Simulation summary

[HSE06] CoNa5F8 (space group Cmmm): calculated band gap = 4.12 eV
[r2SCAN] ZnAg2SiS4 (space group Pc), [010] axis strained by +3%, remaining dimensions unchanged: calculated band gap = 2.16 eV [experiment: unstrained ZnAg2SiS4 (monoclinic, Pc): band gap = 3.28 eV (direct)]
[HSE06] SrPu2S4 (space group Cmcm): calculated band gap = 1.71 eV
[rMGGAC] NbGaSr2O6 (space group I4/m): calculated band gap = 4.08 eV [experiment: band gap = 3.8 eV (powder, diffuse reflectance)]